Calculated properties

## Ta3W2C5 [#166]
GGA-PBEsol results
energy of formation: -0.32 eV/atom

## cubic scandium(III) oxide [#206], Si–Zr defect pair (SiSc–ZrSc)
r²SCAN results
transition level above valence band (+2/+1): 3.91 eV
transition level above valence band (+1/0): 4.09 eV
transition level above valence band (0/-1): 4.52 eV
transition level above valence band (-1/-2): 4.60 eV

## CrMnLaSr3O8 [#38]
r2SCAN+U results
elastic constant (C11): 268 GPa
elastic constant (C12): 88.5 GPa
elastic constant (C13): 87.1 GPa
elastic constant (C22): 263 GPa
elastic constant (C23): 84.4 GPa
elastic constant (C33): 273 GPa

## GaZr3O(001) surface [#63], outermost layer ZrGa, subsurface Zr
r²SCAN results
work function: 3.92 eV

## TcUC2(001) surface [#62], outermost layer C, subsurface U
r²SCAN results
work function: 4.14 eV

## P-31m CaSb2O6(10-12) on Cmcm Ta3N5(110)
r2SCAN+rVV10 with HSE06 band edges results
valence offset (film less substrate): -2.30 eV
conduction offset (film less substrate): 0.267 eV

## SrCa5Sb4 [C2/m]
r2SCAN+rVV10 results
field gradient Vzz (Sr): 6.31 ×10²¹ V/m²
field gradient's asymmetry (Sr): 0.44
quadrupole coupling size (Sr): 46.5 MHz
highest NQR line (Sr): 7.63 MHz

## AlRuBa2O6 [#166], neutral Ru antisite on the Al site (RuAl) (site 2 of 2), supercell of 40 atoms
HSE results
remark: not the ground state; doubtful
calculated widest gap near the Fermi level: 0.922 eV

## Co2Fe3Cr(PO4)6 [R3]
r2SCAN+U results
mean electron mass: 14.00 m_e

## Co3MoN4 [I-42m]
r2SCAN+DMFT at 600 K with a fixed double counting, paramagnetic results
paramagnet's gap by DMFT: 0.0 eV
largest instantaneous local moment along one axis by DMFT: 1.70 μB
paramagnet's largest lasting local moment along one axis by DMFT: 0.67 μB

## AlTi33N36 [P4mm]
r²SCAN results
density: 5.03 g/cm³
energy above competing phases: 75 meV/atom
cohesive energy: 6.55 eV/atom
states at Fermi level: 0.40 per eV per atom

## NiSrTeO6 [#149], temperature: 600 K
r2SCAN+U results
cubic forces at classical thermal displacements percent of harmonic: 19
four phonon percent of heat carrying phonons scattering: 9
tunnelling percent of conductivity: 5

## Ag2HgSiTe2Se2 [C2]
HSE results
volume: 28.9 Å³/atom

## GaHf2C [#166]
PET-MAD-S 1.6 (machine-learned potential) results
elastic constant C44: 73.17 GPa
Poisson's ratio (Hill average): 0.218
longitudinal speed of sound in a polycrystal: 4.844 km/s
transverse speed of sound in a polycrystal: 2.910 km/s
elastic Debye temperature: 378.7 K

## AuSr2F6 [#64]
r²SCAN results
rms displacement along one axis at 0 K (Sr): 0.040 Å
rms displacement along one axis at 0 K (Au): 0.034 Å
rms displacement along one axis at 0 K (F): 0.067 Å

## HfBeSi(11-20) surface [#194], 7.4-Å-thick slab
HSE results
calculated band gap: 0.00 eV

## VSnSe4 [#12]
r2SCAN+rVV10 results
band centre from the Fermi level (filled shells, Se 4p): -2.56 eV

## CoKTeO6 [#149]
HSE results
sizes of the largest moments within atomic spheres (Co): 1.70 μB

## Fe5W [#123]
r²SCAN results
field gradient Vzz (W): 8.05 ×10²¹ V/m²
field gradient's asymmetry (W): 0.00

## V6MnFe [P4/mmm]
r²SCAN results
shear modulus: 70.1 GPa
Young's modulus: 178 GPa
Poisson ratio: 0.27
density: 6.80 g/cm³
hydrostatic bulk modulus: 130 GPa
universal anisotropy index: 0.84

## galaxite (manganese aluminum oxide)
r2SCANh results
isotropic shear modulus: 85.4 GPa
isotropic Young's modulus: 225 GPa
isotropic Poisson's ratio: 0.318
elastic constant C11: 283 GPa
elastic constant C12: 168 GPa
elastic constant C13: 168 GPa
experiment: shear modulus = 88.7 GPa (single crystal, Brillouin scattering), C11 = 271.3 GPa (single crystal, Brillouin scattering), C12 = 164.8 GPa (single crystal, Brillouin scattering)

## Ac2O2(CO3) [Cmcm]
r2SCAN + SOC results
valence spin splitting: 0.00 meV
valence spin splitting coefficient α: 0.00 eV Å
conduction spin splitting: 0.00 meV
conduction spin splitting coefficient α: 0.00 eV Å

## Sc6Mg2Co [Amm2]
r²SCAN results
energy of formation: -0.02 eV/atom

## Pd2BaO3 [#141]
r²SCAN results
rms displacement along one axis at 298 K (Ba): 0.109 Å
rms displacement along one axis at 298 K (Pd): 0.076 Å
rms displacement along one axis at 298 K (O): 0.106 Å

## PuNaK2F8 [#139]
r2SCAN+U results
quadrupole coupling size (Na): 1.38 MHz
highest NQR line (Na): 0.691 MHz
field gradient Vzz (F): 8.46 ×10²¹ V/m²
field gradient's asymmetry (F): 0.16

## BiSbTe3 [#160], temperature: 600 K
r2SCAN+rVV10 results
cubic forces at classical thermal displacements percent of harmonic: 29
four phonon percent of heat carrying phonons scattering: 14
tunnelling percent of conductivity: 20

## Sn4Pd2EuNa [#38], recoil-free γ-ray resonance absorption by europium-151
r²SCAN results
isomer shift against EuF3 (Eu): -9.8 mm/s
quadrupole coupling (Eu): -9.72 mm/s
field gradient Vzz (Eu): -7.74 ×10²¹ V/m²
field gradient's asymmetry (Eu): 0.97

## niobium tin carbide [#12]
r²SCAN results
electrons per atom (filled shells, Nb 4d): 4.1
band centre from the Fermi level (filled shells, Nb 4d): -3.16 eV
electrons per atom (filled shells, Sn 5s): 1.4
band centre from the Fermi level (filled shells, Sn 5s): -7.75 eV
electrons per atom (filled shells, Sn 5p): 2.6
band centre from the Fermi level (filled shells, Sn 5p): -3.60 eV

## InRbO2 [#166]
M06-HF results
calculated band gap: 10.59 eV

## rock-salt cadmium(II) oxide
RPA@r2SCAN results
energy of formation: -1.24 eV/atom
experiment: formation enthalpy = -258.35 kJ/mol (single crystal, 298 K)

## Ta2Te2Se [#12]
r2SCAN+rVV10 results
volume: 25.2 Å³/atom

## Cd3BeO4 [I-42m]
r²SCAN results
net moment: 0.00 μB/atom